First-principles data

compound; space group; case; theory; remark; result; experiment
Sr3Al2Sn4; C2/m; -; HISS; -; D(E) averaged from about 0.2 eV below to about 0.2 eV above EF 0.045 states/eV per atom; -
tetragonal HfCuSiAs; P4/nmm; -; DFT-r2SCAN; -; "density 9.05 g/cm3; formation energy with respect to competing phases 11 meV/atom; cohesion energy 5.06 eV/atom; electronic DOS g(EF) 0.15 per eV per atom"; -
orthorhombic LiCaSb; Pnma; -; r2SCAN+rVV10; -; bulk modulus B 40 GPa; -
Cd3TeS2; Fdd2; Te on Cd's site, site 16b at 0.02 0.08 0.51; r2SCAN+rVV10 with HSE06 band edges; -; "ZPL for capture of a valence-band hole (initial charge state 0) 0.88 eV; Franck–Condon relaxation energy on hole trapping by the 0 charge state 0.31 eV; mean phonon energy ħω for hole capture at q = 0 16 meV; lower-bound estimate of the Huang–Rhys parameter S for hole trapping in charge state 0 19.7; ΔEb (classical, nonradiative hole capture, q = 0) 0.27 eV; peak photon energy emitted if hole capture by the 0 charge state is radiative 0.57 eV"; -
monoclinic ScPaI6; C2/m; -; r2SCAN+rVV10 shifted to the HSE06 gap; -; "n(589 nm) at 55° from the a axis 1.08; refractive index at 589 nm at 35° to the c axis 2.33; index of refraction for b-polarized light (589 nm) 2.39"; -
tetragonal TiNi4As2; P42/mnm; -; DFT-r2SCAN; -; "worst-axis ρ0λ 19.5 ×10⁻¹⁶ Ω m²; current spin polarization 5 %"; -
monolayer α-In2Se3 (octahedral In down) on Co(0001); -; -; r2SCAN+rVV10; the sheet didn't stay whole; "work of adhesion W_adh for rigid separation 2.105 J/m²; monolayer–substrate separation 2.112 Å; contact work function 5.133 eV; vacuum level shift on adding the 2D layer -0.632 eV"; -
monoclinic Li2H4TeO6; C2/c; -; r2SCAN with spin–orbit coupling; -; "hole-band spin splitting 0.00 meV; k-linear spin-splitting coefficient of the valence band 0.00 eV Å; spin-orbit-induced spin splitting in the conduction band 0.00 meV; spin-splitting strength α in the conduction band 0.00 eV Å"; -
hexagonal Ca3PdIn3Ge2; P-62m; -; DFT-r2SCAN; -; "abs(CQ) for Pd 65.5 MHz; highest Pd NQR frequency 19.6 MHz; electric field gradient Vzz at In -9.27 ×10²¹ V/m²; In-site field-gradient asymmetry parameter 0.32; abs(CQ) for In 173 MHz; highest In NQR frequency 28.6 MHz"; -
cubic YTiInGa; F-43m; -; MACE-MPA-0 (machine-learned potential); not the ground state; lowest optical phonon frequency at Γ (imaginary shown as negative) 107.1 cm-1; -
monoclinic C6H18N2O6S2Zn; C2/c; -; r2SCAN+rVV10; -; "electron density-of-states effective mass 5.1 mₑ; effective DOS Nc (T = 300 K) 2.9e+20 cm^-3; energy separation between the two lowest conduction bands 0.00 eV; hole eff. mass 31 mₑ; valence band DOS mass 16 mₑ; effective density of states for holes at room temperature 1.6e+21 cm^-3"; -
hexagonal ScMnC2; P63/mmc; -; DFT-r2SCAN; -; "Im ε_inter at ħω = 3 eV 13; Im ε_inter at ħω = 5 eV 7.1"; -
NH4V(NH3)O(PO4); P21; -; r2SCAN+U+rVV10 and HSE06; -; "maximum longitudinal piezoelectric coefficient e33* 0.27 C/m2; maximum longitudinal piezoelectric strain coefficient 5.7 pC/N; maximum shear piezoelectric coefficient d 11.9 pC/N; unsigned hydrostatic piezo coefficient dh 3.8 pC/N; largest longitudinal piezoelectric voltage constant 106 mV m/N; largest squared thickness coupling factor 1.8 %"; -
KAuI2; P63/mmc; -; PET-OMAD-S (machine-learned potential); -; ΔHf -0.7 eV/atom; -
Pd2CuAu2; C2/m; -; DFT-r2SCAN; -; "4d-projected local density of states at the Fermi level per eV per palladium atom 0.38; 3d-projected local density of states at the Fermi level per eV per copper atom 0.096; 5d-projected local density of states at the Fermi level per eV per gold atom 0.089"; -
orthorhombic CaMgPtGa2; Imm2; -; DFT-r2SCAN; -; "CIELAB lightness L* 83; CIE a* -2; CIE 1976 b* coordinate 6; chroma C* 6"; -
cubic Mn2CoAl; F-43m; -; DFT-r2SCAN; -; "width of the spectral range with hyperbolic behavior 0.00 eV; C* (CIE L*C*h) 5; CIELAB L* 77.8; colour coordinate a* -2; CIE b* 4; total solar absorptance of a smooth, flat surface 47 %"; -
monoclinic MnGe2F6; C2/c; -; r2SCAN+U; -; "electric field gradient Vzz at Mn -2.69 ×10²¹ V/m²; Mn-site field-gradient asymmetry parameter 0.21; abs(CQ) for Mn 21.5 MHz; highest Mn NQR frequency 6.38 MHz; electric field gradient Vzz at Ge -19.6 ×10²¹ V/m²; Ge-site field-gradient asymmetry parameter 0.56"; -
monoclinic Co3Ag2Cu; C2/m; -; PET-OMat-S (machine-learned potential); -; "VRH shear modulus G 46.35 GPa; Hill-averaged Young's modulus 124.1 GPa; Voigt-Reuss-Hill Poisson ratio ν_VRH 0.339; isotropic aggregate VP 4.504 km s⁻¹; isotropic aggregate VS 2.225 km s⁻¹; Debye temperature derived from elastic moduli 312.5 K"; -
triclinic MnSc2O4(OH); P1; -; r2SCAN+rVV10; -; "density 3.91 g/cm3; formation energy with respect to competing phases 59 meV/atom; cohesion energy 6.07 eV/atom"; -
monoclinic NiP2Se6; C2; conduction-band electrons; HSE06 with spin–orbit coupling; -; "thermopower at room temperature for a doping level of 1e+18 cm⁻³ -604 uV/K; thermopower at room temperature for a doping level of 1e+19 cm⁻³ -407 uV/K; thermopower at room temperature for a doping level of 1e+20 cm⁻³ -221 uV/K; thermopower at room temperature for a doping level of 1e+21 cm⁻³ -75 uV/K"; -
monoclinic C9H16BNS; Cc; -; r2SCAN+rVV10; -; hole effective mass mh* at 7° from [001] 8.4 mₑ; -
Ti6CO2N3; C2/m; -; DFT-r2SCAN; -; "Im ε_inter at ħω = 3 eV 3.7; Im ε_inter at ħω = 5 eV 6.3"; -
tetragonal Ni5Pt3; P4/mmm; -; DFT-r2SCAN; -; "largest site-resolved magnetic moment 0.93 μ_B; μ0M 0.60 T; magnitude of the spin polarisation of the Fermi-level density of states 72 %; energetic preference for ferromagnetism over the lowest-lying alternative ordering 72 meV per magnetic atom"; -
Heusler ScNi2In; -; -; DFT-r2SCAN; -; cell volume per atom 15 Å³ per atom; -
trigonal YCrIrO6; P-31c; -; r2SCAN+U; -; ΔHf -2.2 eV/atom; -
monoclinic Na2Mg2(C2O4)3·2H2O; P21/c; -; r2SCAN+rVV10; -; energy separation between the two highest valence bands 0.00 eV; -
C11b Zr2Pd; -; -; DFT-PBEsol; doubtful: the cell isn't fully relaxed; cell volume per atom 19 Å³ per atom; volume = 19.87 Å³/atom (diffraction)
monoclinic Co2FeCu7; Pm; -; PET-OMat-S (machine-learned potential); -; cell volume per atom 12 Å³ per atom; -
trigonal SbSe; P-3m1; -; HSE06 with spin-orbit coupling; -; "bandgap calculated using HSE06 with SOC 0.02 eV; signed inversion gap at the HSE06 level (positive if normal, negative if inverted) -0.34 eV; topological gap (HSE06) 0.00 eV"; -
rhombohedral Mg2Pt3Ge2; R3m; -; DFT-r2SCAN; -; "CIELAB lightness L* 78; CIE a* 2; CIE 1976 b* coordinate 12; chroma C* 12"; -
hexagonal TmMn6Ge6; P6/mmm; -; DFT-r2SCAN; -; bulk modulus B 136 GPa; -